Compound; Symmetry; System; Functional; Result; lab value
tetragonal Rh2ZrGa; I4/mmm; -; isotropic Eliashberg theory in PBEsol; superconducting temperature by isotropic Eliashberg theory 0.0 K; -
rhombohedral Cu2InAlO4; R-3m; Al_In⁰ center, 32-atom cell; DFT (PBEsol); "mean outward shift of the defect site's first shell of neighbours -0.193 Å; largest shift of a host atom 0.194 Å"; -
rhombohedral LaYGeI2; R3m; ultrathin sheet, 1 layer; PBE+D3(BJ); cleavage energy 0.25 J/m2; -
cubic RhAsS; F-43m; -; DFT (r2SCAN); calculated band gap 0.00 eV; RhAsS (phase not stated): band gap 1.2 eV
tetragonal Na2LiTl2; I4/mmm; -; DFT (PBE); volume 27.3 Å³/atom; -
rock-salt CaTe; Fm-3m; -; hybrid DFT (HSE06); calculated band gap 2.24 eV; optical gap 4.1 eV
trigonal ScAgSe2; P-3m1; +0.75% biaxial strain in the (0001) plane; rev-vdW-DF2; mean electron effective mass 0.56 m_e; -
antifluorite K2Se; Fm-3m; -; DFT (PBEsol); "Poisson's ratio (Hill average) 0.285; longitudinal speed of sound in a polycrystal 3.519 km/s; transverse speed of sound in a polycrystal 1.929 km/s; elastic Debye temperature 192.4 K"; -
Ta; Im-3m; -1.5% biaxial strain in the (001) plane; DFT (r2SCAN); "resistivity times mean free path, ρλ (in the basal plane) 4.216 10⁻¹⁶ Ω m²; resistivity times mean free path, ρλ (along c) 4.494 10⁻¹⁶ Ω m²; energy relative to the unstrained cell 6.096 meV/atom; mean in-plane stress, positive in tension -3.786 GPa"; -
orthorhombic tin monosulfide; Pnma; ultrathin sheet, 3 layers; rVV10; cleavage energy 0.55 J/m2; -
Heusler LiNi2Ge; Fm-3m; -; DFT (PBEsol); bulk modulus 151 GPa; -
cubic NiBeB; F-43m; -; DFT (PBE); "shear modulus 86 GPa; Young's modulus 225 GPa"; -